According to r2SCAN+rVV10, CaSc$_2$Te$_4$ [C2/m] (temperature: 300) has a lattice thermal conductivity κ$_L$ in the c direction at room temperature from the phonon BTE with the r2SCAN functional of 3.80 W/(m K). According to r2SCAN+rVV10, ordered In$_{0.5}$Al$_{0.5}$Sb [I-42d] (temperature: 300) has a lattice thermal conductivity κ$_L$ in the c direction at room temperature from the phonon BTE with the r2SCAN functional of 13.74 W/(m K). At the DFT (r2SCAN) level, CeHf$_7$O$_{16}$ [P1] (temperature: 300) shows a lattice thermal conductivity κ$_L$ in the c direction at room temperature from the phonon BTE with the r2SCAN functional of 6.19 W/(m K). At the DFT (r2SCAN) level, CaSiTeO$_6$ [P312] (temperature: 300) shows a lattice thermal conductivity κ$_L$ in the c direction at room temperature from the phonon BTE with the r2SCAN functional of 6.06 W/(m K). According to DFT (r2SCAN), NaDyO$_2$ [I4$_1$/amd] (temperature: 300) has a lattice thermal conductivity κ$_L$ in the c direction at room temperature from the phonon BTE with the r2SCAN functional of 5.79 W/(m K). At the DFT (r2SCAN) level, alpha-PbO2-type SnO2 [Pbcn] (temperature: 300) shows a lattice thermal conductivity κ$_L$ in the c direction at room temperature from the phonon BTE with the r2SCAN functional of 31.32 W/(m K). Experimentally, SnO2 (P42/mnm) has a thermal conductivity of 98 W/(m K) (along c, 300 K).